- TaNbCo3Cu (space group R3m): GGA-PBEsol volume per atom 12.5 Å³/atom
- Rb2NaZnF6 (space group Fm-3m): PET-MAD-S 1.6 (machine-learned potential) volume per atom 14.8 Å³/atom
- Y2Ir2Sn (space group Immm): r2SCAN+rVV10 volume per atom 21.3 Å³/atom
- Hf3Zr3CoAlIn (space group P-6): r²SCAN volume per atom 20.4 Å³/atom
- TaNiGa (space group P-6m2): DFT-LDA volume per atom 13.6 Å³/atom
- Bi4Si3O12 (space group I-43d): rVV10 volume per atom 14.8 Å³/atom [experiment: volume 14.38 Å³/atom (diffraction)]
- Mg2Cd2S3Se (space group Pmmm): r2SCAN+D4 volume per atom 19.6 Å³/atom
- Y2MnPd9 (space group P4/mmm): r²SCAN volume per atom 16.4 Å³/atom